r2SCAN meta-GGA gives K2NiF4-type Ca2GeO4 (space group I4/mmm) a volume per atom of 11.6 Å^3/atom. In experiments on Ca2GeO4 (Pnma), the volume is 14.46 Å³/atom (295 K, diffraction).
r2SCAN+rVV10 predicts that ThTiPO (space group P4/nmm, tetragonal) has a net magnetization of 0.00 μB/atom.
DFT (PBEsol) gives Ge3C (space group P-4m2) an elastic modulus C33 of 182.8 GPa, an elastic modulus C44 of 83.65 GPa, a VRH Poisson's ratio of 0.238, a theoretical Vickers hardness (H_v, empirical model) of 9.725 GPa, a longitudinal sound speed in the polycrystalline material of 5.750 km s⁻¹ and an isotropic aggregate V_S of 3.370 km s⁻¹.
r2SCAN+rVV10 predicts that WMoOBr7 (space group P1, triclinic) has a net magnetization of 0.00 μB/atom.
r2SCAN meta-GGA gives NpAu2Cd2 (space group C2/m, monoclinic) a mass per unit volume of 12.91 g cm⁻³, a cohesive energy per atom of 3.06 eV per atom and a DOS at E_F of 0.425 per eV per atom.
r2SCAN meta-GGA gives Rh3InSnTe2 (space group R-3m, rhombohedral) a volume per atom of 20.6 Å^3/atom.
HSE06@PBE predicts that layered lithium niobite has a calculated smallest valence-to-conduction band gap at the same k-point of 2.439 eV.
SevenNet-0 (machine-learned potential) gives rutile iridium oxide a volume per atom of 11.0 Å^3/atom. When it is measured, the volume is 10.68 Å³/atom (diffraction).
DFT (PBE) predicts that BiRe2O6 (space group C2/c, monoclinic) has a mass per unit volume of 9.97 g cm⁻³, an energy relative to competing phases of 25 meV atom⁻¹, a cohesive energy per atom of 5.57 eV per atom and a DOS at E_F of 0.27 per eV per atom.
r2SCAN meta-GGA predicts that ThNiP2 (space group P4/nmm, tetragonal) (remark: the magnetic order is undecided) has a net magnetization of 0.00 μB/atom.
r2SCAN meta-GGA predicts that TiMo2CN2 (space group P63/mmc, hexagonal) has a maximum atomic magnetic moment μ_max of 0.58 μB, a saturation magnetization of 0.00 T, an absolute spin polarisation at the Fermi level of 0.0 % and an energy of the lowest non-ferromagnetic order relative to the ferromagnetic state of -5 meV per magnetic atom.
r2SCAN meta-GGA gives K2TaWO6 (space group I4/mmm) a calculated energy gap of 0.00 eV.
DFT (PBE) predicts that MoGeC2 (space group R3m, rhombohedral) (remark: doubtful: it includes the strain energy of another functional's geometry) has an E_f of 0.60 eV per atom.
MACE-MPA-0 (machine-learned potential) gives La2YLuO6 (space group P3m1, trigonal) (+1% uniaxial strain along [0001], other dimensions held) an elastic strain energy of 0.662 meV atom⁻¹ and a σ (uniaxial, tension positive) of 1.409 GPa.
DFT (PBE) predicts that MoSb (space group P-6m2, hexagonal) has a softest optical mode frequency at q = 0 (negative if unstable) of 227.3 cm^-1.
r2SCAN meta-GGA gives BaCu6S4 (space group I4/mmm) a calculated minimum direct band gap of 0.17 eV.
an optimally tuned hybrid (PBE-based) gives Rb6HgSe4 (space group P63mc) a tuned short-range Fock exchange fraction α of 33.5 % and a spread Ω of the Wannier function used in the optimal tuning of 7.37 Å².
VASP (PBE) and PyCCE gives NV⁻ in diamond with back Ge+Ge+Ge at (+2, +2, −2)% strain, 0.57% ¹³C a nuclear memories per centre of 0.143, a T_2* of 3.98 µs and a spin-echo coherence time of 1.70 ms.
HSE06 hybrid DFT gives beta-silver metavanadate (space group Cm, monoclinic) a calculated energy gap of 2.85 eV.
DFT (PBEsol) gives RbCuBr3 (space group Pm-3m) a mass per unit volume of 4.93 g cm⁻³ and a DOS at E_F of 0.32 per eV per atom.
PBEsol with the coupling to phonons gives ThZrSb (space group I4/mmm, tetragonal) a Sommerfeld constant γ of 6.60 mJ/(mol K²).
r2SCAN+rVV10 gives Cs2K2HgS2 (space group P3m1, trigonal) a mass per unit volume of 3.57 g cm⁻³, an energy relative to competing phases of 125 meV atom⁻¹ and a cohesive energy per atom of 2.47 eV per atom.
DFT (PBE) gives NbTiMo2 (space group Fm-3m) a volume per atom of 16.3 Å^3/atom.
r2SCAN+rVV10 predicts that Ag2Te4IBr (space group C2) has a volume per atom of 33.1 Å^3/atom.